Simulation summary

Within DFT-HSE06, tetragonal TlGaTe2 in I4/mcm is found to have a computed direct gap Eg^dir of 1.01 eV, a computed Eg^SOC of 0.81 eV, a calculated density of 6.92 g/cc and a formation energy ΔEcp relative to the most competing phases of -69 meV per atom. In the lab, TlGaTe2 (I4/mcm) shows a band gap of 0.84 eV (thermal gap from electrical transport).
Li2CdGe in Fm-3m was studied in DFT-r2SCAN, where its N(E) within ~0.2 eV of EF equals 0.323 states/eV per atom, its mean Fermi speed equals 8.629 10⁵ m/s, its G_VRH equals 18.60 GPa, its VRH-averaged elastic modulus E equals 48.77 GPa, its elastic stiffness c11 equals 47.65 GPa and its elastic stiffness c12 equals 40.62 GPa.
The oxygen self-interstitial (O_i) in orthorhombic HfSnO4 in Cmmm was studied in r2SCAN with HSE06 band edges (remark: further charges may be stable), where its ZPL position for hole capture by a center of charge -2 equals 2.35 eV and its classical barrier for nonradiative hole capture in charge state -2 equals 0.14 eV.
Within r2SCAN+rVV10, monoclinic Zn2SnO3(CO3) in C2/m is found to have a net magnetic moment μ of 0.00 μB per atom.
monoclinic Mg2Ge3O8 in C2/m was studied in DFT-HSE06, where its computed energy gap equals 5.32 eV.
Within HSE06+D3, MgB4 in Pnma is found to have a computed direct gap Eg^dir of 1.21 eV, a calculated density of 2.62 g/cc and a formation energy ΔEcp relative to the most competing phases of 1 meV per atom. In the lab, it shows a density of 2.495 g/cm³ (pycnometry).
rhombohedral ordered HgSe0.75Te0.25 in R3m was studied in DFT-PBEsol (remark: without LO-TO splitting), where its maximum zone-center phonon frequency (no LO-TO splitting) equals 172 cm^-1.
monoclinic UTiSe4 in P2/m was studied in r2SCAN+rVV10, where its density of states at the Fermi level with spin-orbit coupling equals 0.46 per eV per atom.
Within DFT-r2SCAN, neutral palladium on the platinum site (Pd_Pt) (next to 5 Ge, 2 Pd, 2 Pt and 1 Si) in monoclinic Pd3Pt5Si2Ge6 in Pm (pure-element reservoirs, 32-atom supercell) is found to have an E_f of 0.16 eV.
orthorhombic Nd2Co2SiC in Immm was studied in DFT-r2SCAN, where its average Bader volume per Nd atom equals 20.5 Å3, its average Bader volume per Co atom equals 16.0 Å3, its average Bader volume per Si atom equals 20.6 Å3 and its average Bader volume per C atom equals 12.8 Å3.
monoclinic Rb2Cu2HgCl6 in C2/m was studied in r2SCAN+rVV10 shifted to the HSE06 gap, where its nb(589 nm) equals 2.26, its 589 nm refractive index for polarization 16° off the c-axis equals 2.27 and its index of refraction at 589 nm along a principal axis tilted 14° from a equals 2.42.
tetragonal YIn(PO4)2 in I-4m2 was studied in DFT-r2SCAN, where its electron effective mass in the ab plane equals 0.49 m0 and its electron effective mass along c equals 0.71 m0.